When Ti2BaO4 (No. 38) is calculated with r²SCAN+U, the V/N is 13 Å³ per atom. When IrAgS2 (No. 166) is calculated with hybrid DFT (HSE06), the V/N is 20 Å³ per atom. We ran DFT (r2SCAN) on SmCrGe3 (P63/mmc) and found that its V/N is 19 Å³ per atom. We ran DFT (r2SCAN) on Cd2Sn4S3Te3 (No. 10) and found that its V/N is 28 Å³ per atom. When In2Pt2CdMg (No. 115) is calculated with r²SCAN+rVV10+SOC, the V/N is 21 Å³ per atom. When Fe3Si2 (No. 166) is calculated with AM05, the V/N is 12 Å³ per atom. When Ti2TaS2Se4 (No. 156) is calculated with r²SCAN+D3(BJ), the V/N is 22 Å³ per atom. When Cu8As (No. 139) is calculated with MACE-MPA-0 (machine-learned potential), the V/N is 12 Å³ per atom. We ran r²SCAN+U on PuCoF5 (No. 15) and found that its V/N is 16 Å³ per atom. When Sc4SiGe3 (No. 8) (Imm2 ordered phase) is calculated with PET-OMAD-S (machine-learned potential), the V/N is 18 Å³ per atom. When Cd2ZnSe2S (Cmc21) is calculated with r²SCAN+rVV10, the V/N is 25 Å³ per atom. When Nb2BaO6 (No. 55) is calculated with HISS, the V/N is 14 Å³ per atom. In experiments on Nb2BaO6 (P21/c), the volume is 13.86 Å³/atom (diffraction). When TaTiLuO6 (No. 30) is calculated with hybrid DFT (HSE06), the V/N is 12 Å³ per atom. We ran rev-vdW-DF2 on CaTiPt2Sn (I-4m2) and found that its V/N is 21 Å³ per atom. When Cu3BaAs2 (No. 12) is calculated with DFT (r2SCAN), the V/N is 19 Å³ per atom. When GaPd5Y6 (No. 65) is calculated with DFT (r2SCAN), the V/N is 22 Å³ per atom. When MnLi2Cl4 (No. 74) is calculated with r²SCAN+U, the V/N is 21 Å³ per atom. When ScAg3Sb2S6 (No. 148) is calculated with HSEsol, the V/N is 25 Å³ per atom. We ran r²SCAN+rVV10 on Bi3Sn3La8 (No. 5) and found that its V/N is 34 Å³ per atom. We ran r²SCAN+rVV10 on TlS3Br (No. 2) and found that its V/N is 28 Å³ per atom. When SnInPt2Ca (No. 11) is calculated with DFT (r2SCAN), the V/N is 23 Å³ per atom. We ran DFT (PBEsol) on CrSbF6 (R-3) and found that its V/N is 15 Å³ per atom. We ran DFT (r2SCAN) on Ag8SF6 (R-3) and found that its V/N is 16 Å³ per atom. When Sc4As2SbSe (No. 10) is calculated with DFT (PBEsol), the V/N is 21 Å³ per atom.